DFT results

Sc$_{2}$O$_{2}$S (space group P6$_{3}$/mmc) by r2SCAN → Frohlich constant for electrons 1.44, stabilisation energy of the electron polaron 101 meV, electron-polaron mass m$_{pol}$ 1.1 m0, average longitudinal optical (LO) phonon energy 69 meV
NiZnC$_{4}$N$_{4}$ (space group P4$_{2}$/mcm), P = 9 GPa by HSE06+BSE → photon energy of the first optically allowed exciton resonance 3.059 eV
MgZrAgIn (space group Pmmm) by r2SCAN → interband part of Im ε(ω) at a photon energy of 3 eV 12, interband part of Im ε(ω) at a photon energy of 5 eV 11
Ti$_{3}$Ge (space group Cmcm) by r2SCAN → elastic tensor component C$_{44}$ 59.1 GPa, elastic tensor component C$_{55}$ 89.3 GPa, elastic tensor component C$_{66}$ 57.9 GPa
CuAuSe$_{3}$S (space group P2$_{1}$/m) by r2SCAN → incompressibility 40 GPa
CrFeCoPb (space group F-43m) by r2SCAN+rVV10 → near-Fermi-level density of states (DOS, window half-width ≈ 0.2 eV) 1.263 states/eV per atom, mean Fermi speed 1.793 10⁵ m/s, near-E$_{F}$ spin polarization -34.57 %, highest spin magnetic moment among all atomic sites 2.192 μ_B
CeGaTe$_{2}$ (space group P2$_{1}$/m) by r2SCAN+rVV10 shifted to the HSE06 gap → computed absorption threshold measured from the band-gap energy 0.07 eV, photon energy at which the direct absorption coefficient reaches 10 μm⁻¹ 2.10 eV, limiting efficiency of a 0.5-micrometre-thick solar cell based on the direct absorption spectrum 27.7 %
2H-Si, hole transport by r2SCAN with spin–orbit coupling (remark: The undoped crystal's own electrons and holes change the coefficient by 10 μV/K or more up to 10¹⁸ per cm³ at 600 K and up to 10¹⁹ at 900 K, and the second set's often at heavier doping and lower temperature too. Those values, of which some even have their sign reversed, hang on the gap, and on giving electrons and holes the same relaxation time. r2SCAN usually makes a gap too narrow. HSE06 gives these bands a gap of 0.95 eV) → maximum PF/τ at 900 K with a Seebeck coefficient of at least 100 μV/K in magnitude 29 ×10¹⁰ W/(m K² s)
GaGe (space group Cm) by HISS → near-Fermi-level density of states (DOS, window half-width ≈ 0.2 eV) 0.183 states/eV per atom, mean Fermi speed 11.64 10⁵ m/s
TlAuSe (space group Pmma) by r2SCAN+rVV10 → average QTAIM atomic volume of Tl 28.3 Å³, average QTAIM atomic volume of Au 24.5 Å³, average QTAIM atomic volume of Se 28.9 Å³
Ag$_{2}$Cu$_{3}$Al$_{2}$ (space group C2/m), under uniaxial strain of -3% in the [001] direction, other dimensions fixed by PET-MAD-S 1.6 (machine-learned potential) → E(ε) − E(0) 7.229 meV/atom, longitudinal stress in uniaxial tension (+) or compression (−) -5.724 GPa
rock-salt SrS (space group Fm-3m) by r2SCAN+rVV10 → incompressibility 54 GPa [lab value: bulk modulus = 58 GPa (powder)]
Ge(SO4)2 (space group C2/c) by HSE06 → high-frequency relative permittivity 2.44, refraction index 1.56, birefringence Δn 0.146, below-gap reflectance 0.048, α$_{e}$ 10.9 Å³ per formula unit
Li$_{3}$SmBi$_{2}$ (space group P$\bar{3}$m1) by HSE06 → conductivity-to-relaxation-time ratio (undoped, a direction, 300 K) 1.5 ×10¹⁸ per Ω m s, conductivity-to-relaxation-time ratio (undoped, a direction, 600 K) 3.8 ×10¹⁸ per Ω m s, conductivity-to-relaxation-time ratio (undoped, a direction, 900 K) 7.2 ×10¹⁸ per Ω m s, undoped electrical conductivity over relaxation time along the c axis at room temperature 4.6 ×10¹⁸ per Ω m s, undoped electrical conductivity over relaxation time along the c axis at 600 K 9.8 ×10¹⁸ per Ω m s, undoped electrical conductivity over relaxation time along the c axis at 900 K 15 ×10¹⁸ per Ω m s
Hf3AuN (hafnium gold nitride) (space group Cmcm) by r2SCAN → V$_{zz}$ at the N nucleus -0.42 ×10²¹ V/m², electric field gradient asymmetry η at the nitrogen nucleus 0.27, size of the N NMR quadrupolar coupling C$_{Q}$ 0.208 MHz, highest NQR transition frequency for N 0.170 MHz
Cs$_{2}$Te$_{2}$S (space group P2$_{1}$), (10$\bar{1}$) face by r2SCAN+rVV10 → surface formation energy 0.2 J/m2